Formula; Symmetry; Functional; Result; observed
AlH3; P63/mmc; HSE06+D3; computed energy band gap 2.64 eV; AlH3 (R-3c): optical gap = 3.72 eV (powder, UV-vis diffuse reflectance absorption edge)
Sb3AsO6; R-3m; r²SCAN+D4; "crystallographic density Dx 5.23 g/cc; energy above the convex hull of competing phases 9 meV atom⁻¹"; -
Tl3ScF6; Fm-3m; r²SCAN0; "computed minimum direct band gap 5.33 eV; crystallographic density Dx 6.56 g/cc; energy above the convex hull of competing phases 45 meV atom⁻¹"; -
La2NiIrC4; Pmm2; r²SCAN+rVV10; "crystallographic density Dx 8.32 g/cc; energy above the convex hull of competing phases 3 meV atom⁻¹; cohesive energy per atom 6.86 eV per atom; DOS at the Fermi level 0.28 per eV per atom"; -
Li2Al3TaO8; R-3m; r²SCAN; net magnetization 0.00 μ_B/atom; -
antifluorite Li2S; Fm-3m; r²SCAN; atomic volume 15.6 A^3/atom; volume = 15.62 Å³/atom (diffraction)
Mg2ScNbO6; R3; r²SCANh; "computed minimum direct band gap 5.33 eV; crystallographic density Dx 4.31 g/cc; energy above the convex hull of competing phases 21 meV atom⁻¹"; -
TaN; P6_3/mmc; r²SCAN; E_f -1.06 eV per atom; TaN (phase not stated): formation enthalpy = -252 kJ/mol (298 K)